First-principles data

As measured, unstrained AlSb (F-43m) has a band gap of 1.68 eV (27 K). We ran GW (G0W0 from PBE) on AlSb (+3% uniaxial strain along [001]) and found that its computed bandgap is 1.56 eV.
When In₂O₃ (space group P3̄m1, #164) is calculated with PBE (remark: doubtful), the ε(0) is 45.7.
Experimentally, ZnAl2Se4 (Fd-3m) has a density of 4.84 g/cm³ (spinel, high-pressure phase, made at 4.5 GPa and 400 C, X-ray density) and a = 10.61 Å (diffraction). We ran PBEsol on ZnAl₂Se₄ (space group Fd3̄m, #227) and found that its density is 4.914 g/cm^3, its mean nearest-neighbor separation is 2.477 Å, its a-axis length is 10.56 Å and its mean Se-site bond distance (CN = 4) is 2.524 Å.
We ran PBE+U on MgZn2Se3 (space group I-4m2) and found that its electron band mass is 0.13 m₀.
When Li₄MgSeS₂ (space group R3̄m, #166) is calculated with HSE06, the total magnetic moment per atom is 0.00 μB per atom.
In experiments on Ga2Te3 (F-43m), the cohesive energy is 3.04 eV per atom (heats of formation). In experiments on Ga2Te3 (α, F-43m), the density is 5.57 g/cm³ (300 K). We ran r2SCAN on Ga₂Te₃ (space group Cc, #9) and found that its density is 5.40 g/cm^3, its energy above the convex hull of competing phases is -3 meV per atom and its E_coh is 2.90 eV/atom.
When a 2D form of HfZrSn₂Se₈ is calculated with PBE, the formation energy per atom is -0.80 eV/atom.
We ran HSE06 on LiScSe₂ (space group P3m1, #156) and found that its computed minimum direct band gap is 3.12 eV.
We ran r2SCAN+rVV10 on RuGa2 (space group I4/mmm) and found that its density is 9.62 g/cm^3, its energy above the convex hull of competing phases is 75 meV per atom, its E_coh is 4.63 eV/atom and its DOS at EF is 0.10 per eV per atom.
When Mg2Hg (Pnma) is measured, the volume is 21.05 Å³/atom (diffraction). We ran r2SCAN on Mg₂Hg (space group Pnma, #62) and found that its cell volume per atom is 20.9 Å^3/atom.
We ran HSE06 on PtBr₂ (space group Pnnm, #58) and found that its computed bandgap is 2.05 eV.
We ran PBEsol on hafnium-site tantalum in tetragonal HfO₂ (under -2% of biaxial strain in the (001) plane, 1 in 8) and found that its a-axis length is 3.481 Å, its unit cell dimension c is 5.177 Å, its average bond length at the dopant site (4 nearest neighbors) is 2.007 Å and its relative change in volume per atom is -0.486 %.
When Li₂CaRh₄Ge₂ (space group I4/mmm, #139) is calculated with r2SCAN, the density is 7.29 g/cm^3, the E_coh is 4.34 eV/atom and the DOS at EF is 0.44 per eV per atom.
When La₂ThO₃I₃ (space group C2/m, #12) is calculated with HSE06, the computed bandgap is 0.00 eV.
When K₂HgMnF₆ (space group Fm3̄m, #225) is calculated with r2SCAN, the total magnetic moment per atom is 0.00 μB per atom.
We ran r2SCAN on CaNiAs (space group I4₁md, #109) and found that its volume-normalized absorption cross-section of a small spherical particle in water, averaged over λ = 700–1350 nm is 8.0 μm² per μm³ and its volume-normalized absorption cross-section of a small spherical particle in water, averaged over λ = 400–700 nm is 31.8 μm² per μm³.